We ran GAM on rock-salt GaP (Fm-3m) and found that its volume is 17 Å³ per atom. Measurements on GaP (F-43m) find a volume of 20.24 Å³/atom (diffraction).
We ran r2SCAN on Au5Mg6Ni (Cmmm) and found that its states at Fermi level with spin-orbit coupling is 0.32 per eV per atom.
We ran r2SCAN+rVV10 on F-43m InAs(100) on Pnma MoO3(100) and found that its work of separation is 0.323 J/m², its shortest distance across is 2.39 Å and its interface dipole is -1.85 eV.
We ran r2SCAN+rVV10 on C10H12AgN7O3 (P-1) and found that its mean Bader basin volume (Ag) is 20.6 Å³, its mean Bader basin volume (C) is 8.9 Å³, its mean Bader basin volume (O) is 15.7 Å³, its mean Bader basin volume (N) is 12.4 Å³ and its mean Bader basin volume (H) is 5.5 Å³.
We ran r2SCAN on Re3Lu on amorphous Al2O3 (remark: a learned potential made the glass; this method failed a lab check: effective work function on HfO₂) and found that its effective work function is 3.46 eV.
When Sb_i diffusion in zincblende SeZn (q = +1) is calculated with HSE06, the migration barrier (in all three dimensions) is 0.65 eV.
We ran r2SCAN+rVV10 with HSE06 band edges on a film of FeAs2 (010) (Pnnm) on Si (111) (Fd-3m), lattice match 4 and found that its valence offset (film less substrate) is -0.273 eV and its conduction offset (film less substrate) is -0.0650 eV.
We ran r2SCAN shifted to the HSE06 gap on AlLaNpO6 (P-31c) and found that its refractive index at long wavelengths is 2.02, its electronic permittivity is 4.08, its refractive index at 589 nm is 2.07, its birefringence at long wavelengths is 0.098, its birefringence at 589 nm is 0.109 and its Abbe number is 28.